DFT results

crystal & space group & case & method & remark & result & experimental value \\
\hline
MgFeO₅P & Cc & - & r2SCAN+U & - & C44 66.7 GPa; C55 67.3 GPa; C66 62.3 GPa; C15 22.9 GPa; C25 -9.9 GPa; C35 -17.6 GPa & - \\
spinel MnFe2O4 & Fd-3m & on the r2SCAN+U structure & PBEsol with ACBN0's U's & - & theoretical band gap Eg 1.40 eV & MnFe2O4 (Fd-3m): band gap 1.5 eV (nanostructure, 6 nm, diffuse reflectance) \\
Co₆Hf₄Mg₃Li & Pm & - & PET-OMat-S (machine-learned potential) & without LO-TO splitting & highest optical phonon frequency at Γ 421 cm⁻¹ & - \\
CrCs₂F₂I₄ & I4/mmm & - & BEEF-vdW & - & net magnetic moment μ 0.27 μB per atom & - \\
NpRb₂F₇ & C2/c & - & r2SCAN+U & - & convex hull distance ΔE_hull 0.0 meV atom⁻¹; ρ_calc 5.53 g/cm^3 & - \\
monoclinic hafnia & - & Sr_Hf-Mg_Hf complex & r2SCAN & Mg_Hf–Sr_Hf(-4) may not be converged & lowest energy found at a separation of 4.54 Å relative to the nearest-neighbor pair (charge state -4) -0.10 eV & - \\
MoLiSb₂O₈ & Cmmm & - & r2SCAN+U & - & absolute value of eQV_zz/h at the molybdenum nucleus 7.15 MHz; highest pure quadrupole resonance frequency of molybdenum 2.14 MHz; electric field gradient Vzz at Sb 7.41 ×10²¹ V/m²; ηQ(Sb) 0.09; absolute value of eQV_zz/h at the antimony nucleus 97.2 MHz; highest pure quadrupole resonance frequency of antimony 29.1 MHz & - \\
HfZrRh & Cmcm & - & r2SCAN & - & bulk modulus 148 GPa & - \\
Pd₂Ni₂Zr₂HfAs₄ & Pm & - & r2SCAN & - & number of 5d electrons per hafnium atom in filled states 3.1; occupied Hf 5d band centre relative to EF -3.32 eV; number of 4d electrons per zirconium atom in filled states 3.1; occupied Zr 4d band centre relative to EF -3.07 eV; number of 3d electrons per nickel atom in filled states 8.9; occupied Ni 3d band centre relative to EF -2.38 eV & - \\
Ni₂SrAsN & Cmcm & - & HSE06 & - & max. abs. magnetic moment per Ni atom (within atomic spheres) 1.02 μ_B; max. abs. magnetic moment per N atom (within atomic spheres) 0.55 μ_B & - \\
K3InF7 & Cm & - & r2SCAN & - & depth of the opposite-spin valence-band top below the VBM 0.01 eV & - \\
zircon erbium orthovanadate & - & - & HSEsol & 4f levels left out & theoretical direct gap Eg^dir 4.57 eV & - \\